formula & symmetry & case & functional & remark & result & experimental value \\
\hline
rhombohedral dibarium nitride & R3̄m & - & r²SCAN+rVV10 & - & dω/dP of the highest-frequency phonon 11.8 cm-1/GPa; Grüneisen constant of the highest-frequency vibration 0.72; minimum mode Grüneisen parameter for frequencies at or above 50 cm-1 0.7; incompressibility 21 GPa & bulk modulus = 21 GPa (synchrotron powder XRD in a diamond-anvil cell at room temperature) \\
GaIn5As3Sb3 & Pmm2 & +3.6% uniaxial strain along [100], other dimensions held & r²SCAN0 & - & theoretical bandgap energy 0.89 eV & - \\
cubic Rb₂KCrF₆ & - & - & hybrid DFT (HSE06) & - & ion-clamped dielectric constant 2.08; refractive index n 1.44; linear birefringence 0.000; sub-gap reflectivity R 0.033; α_e 10.8 Å³ per formula unit & - \\
rhombohedral BaMgAg₂Au₄ & R3̄m & - & DFT (r2SCAN) & elastically unstable & elastic stiffness constant C11 104 GPa; elastic stiffness constant C12 65.2 GPa; elastic stiffness constant C13 43.4 GPa; elastic stiffness constant C33 79.1 GPa; elastic stiffness constant C44 7.8 GPa; elastic stiffness constant C14 -15.5 GPa & - \\
TiV2Ni & P4mm & - & DFT (r2SCAN) & With all its spins parallel, the crystal lies 26 meV per spin above this order in r2SCAN, which is far less than in the model. So its spins don't follow the model, and none of these values can be relied on & Néel point 217 K; mean-field ordering temperature 414 K; paramagnetic Curie temperature θ_p -541 K; magnon energy bandwidth 270 meV; maximum magnon velocity v_max 78 km/s; minimum magnon velocity v_min 36 km/s & - \\
monoclinic La₃FeC₄ & C2/m & - & DFT (r2SCAN) & - & normalized volume derivative of the magnetic moment, (V/M)(dM/dV) 2.71; modulus of hydrostatic compression 85.7 GPa & - \\
LiP5 & Pna21 & - & DFT (r2SCAN) & - & largest electro-optic tensor element r_ij 1.51 pm/V; (n³r)_max 47.6 pm/V; largest n³r divided by the dielectric constant along the field 3.94 pm/V & - \\
rhombohedral Bi₂NiTiO₆ & R3 & - & r²SCAN+U & - & dE_g/dP -29.4 meV/GPa; theoretical derivative of the band gap with respect to ln V 3.11 eV; theoretical hydrostatic deformation potential of the lowest direct gap (dE/d ln V) 4.32 eV; normalized volume derivative of the magnetic moment, (V/M)(dM/dV) 0.01; modulus of hydrostatic compression 106 GPa & - \\
cubic MgV₄Se₈ & F4̄3m & - & DFT (r2SCAN) & - & bulk modulus K 59 GPa & - \\
monoclinic SrCu₂(SeO₃)₂Cl₂ & P2₁ & - & DFT (r2SCAN) & - & effective mass of electrons along the crystallographic a axis 3.0 mₑ; electron effective mass along [010] 4.6 mₑ & - \\
trigonal Tb₂ScSe₃ & P3̄m1 & - & DFT (r2SCAN) & - & ρ_calc 7.30 g/cm^3; decomposition energy (negative if stable) 19 meV per atom; N(E_F) 0.51 per eV per atom & - \\
Ni(001) on BaSO4(100) (baryte structure) & - & - & r²SCAN+rVV10 & - & interfacial separation 2.03 angstrom & - \\